formula; space group; system; method; remark; average volume per atom [Å3/atom]; observed
SrBiCoSbO6; #146; -; r2SCAN+U; -; 14.0; -
Ta2AgCu; P4mm; -; PET-MAD-S 1.6 (machine-learned potential); -; 16.4; -
AgGa2Sn; #15; -; r2SCAN meta-GGA; -; 20.8; -
HfF4; #14; -; r2SCAN meta-GGA; -; 11.8; HfF4 (C2/c): volume 11.89 Å³/atom (diffraction)
RuBe3AlB; #160; -; r2SCAN+rVV10; -; 8.9; -
NiPt3S4; Fmmm; -; DFT (PBEsol); -; 17.6; -
CO2; P42/mnm; -; rev-vdW-DF2; -; 14.2; CO2 (Pa-3): volume 14.82 Å³/atom (150 K, diffraction)
CsLiCdSe2; #10; -; r2SCAN meta-GGA; -; 29.0; -
NaIn2GaI4; #10; uniaxial strain ε = -0.75% along [001]; TM; doubtful: the differences between the cells may be largely numerical noise or rounding; 36.7; -
VZnHgGa; Pmma; -; DFT (PBEsol); -; 15.4; -
Rb4Al5In; Imm2; -; MACE-MPA-0 (machine-learned potential); -; 33.3; -
ScBr2I; #12; -; r2SCAN+rVV10; -; 30.1; -
GeTi4C4Sn; I-4; -; MACE-MPA-0 (machine-learned potential); -; 15.3; -
RhZrSbSe5; #12; -; r2SCAN+rVV10; -; 24.0; -
Sc2S2Te; P-3m1; -; DFT (PBEsol); -; 22.1; -
Sr2MgAu; R3m; -; r2SCAN meta-GGA; -; 37.4; -